## HfO₂/Si
r2SCAN with hybrid band edges, after melting in r2SCAN results
remark: this method failed its lab check
electron injection barrier: 1.695 eV
hole injection barrier: 3.421 eV
experimental value: the interface of Si with HfO2: conduction band offset = 1.48 eV (HfO2's edge is the higher, high-k gate stack on Si), valence band offset = 3.1 eV (Si's edge is the higher, film, XPS)

## AgMg₂Ba₂ (space group C2/c, No. 15)
r2SCAN meta-GGA results
EFG tensor eigenvalue V_zz for Ba: -4.35 ×10²¹ V/m²
Ba quadrupolar asymmetry parameter η_Q: 0.67
unsigned quadrupole coupling constant (QCC) of Ba: 24.8 MHz
highest NQR transition frequency for Ba: 13.3 MHz
EFG tensor eigenvalue V_zz for Mg: 0.57 ×10²¹ V/m²
Mg quadrupolar asymmetry parameter η_Q: 0.57

## Mg₅S₂Te₃ (space group I-4m2, No. 119)
HSE06 hybrid DFT results
volume per atom: 28.8 Å³/atom

## Cr₃GeN (space group P-42₁m, No. 113)
r2SCAN meta-GGA results
d(log moment)/d(log volume): 1.13
bulk modulus of elasticity: 125 GPa

## Ca6Ge2NF (space group Fm-3m)
HSE06 hybrid DFT results
optical dielectric constant: 12.0
refractive index (RI): 3.47
Δn: 0.000
sub-bandgap reflectance: 0.305
optical polarizability: 40.8 Å³ per formula unit

## Zn₃Ni₂PtZr₃ (space group P-62m, No. 189)
HSE06 hybrid DFT results
DOS within ~0.2 eV of E_F: 0.536 states/eV per atom

## Cu3Ga2 (space group C2/m)
DFT (PBEsol) results
isotropic aggregate V_P: 4.613 km/s
polycrystalline shear wave velocity: 2.175 km/s
Debye temperature from elastic constants: 312.3 K

## LaCeAg2O2Se2 (space group P4mm)
r2SCAN meta-GGA results
m_e*: 0.32 m_0

## AmAl₂Te₄ (space group P4/nbm, No. 125)
r2SCAN+rVV10 shifted to the HSE06 gap results
refractive index at 589 nm (E ⊥ c): 3.03
index of refraction for c-polarized light (589 nm): 3.20

## M'-TaYO₄ (space group P2/c, No. 13), Vac_O, on the 4g position, fractional coordinates 0.27, 0.44, 0.99
r2SCAN with HSE06 band edges results
PL band width W(300 K) for hole capture by the +1 state: 0.73 eV

## antifluorite K₂S
DFT (PBE) results
lattice constant a: 7.461 angstrom
experimental value: a = 7.406 Å (cubic)

## Ga₃BP₄ (space group Amm2, No. 38)
r2SCAN meta-GGA results
hole effective mass (harmonic mean over directions): 0.238 m_0

## Pt2CoAl4 (space group P4/mmm)
DFT (PBEsol) results
heat of formation: -0.82 eV atom⁻¹

## LaMgPd2In4 (space group Amm2)
r2SCAN meta-GGA results
Im ε_inter at ħω = 3 eV: 13
Im ε_inter at ħω = 5 eV: 5.6

## Mg₄CsSb₂O₆F₇ (space group P312, No. 149)
a hybrid's calculation of manganese's light (HSE06 ΔSCF on r2SCAN+U's structure, scaled to measurement) results
emission energy E_em of Mn²⁺: 2.03 eV

## CuZn (space group P-6m2, No. 187)
vdW-DF2 results
volume per atom: 14.8 Å³/atom
experimental value: CuZn (Pm-3m): volume = 12.77 Å³/atom (diffraction)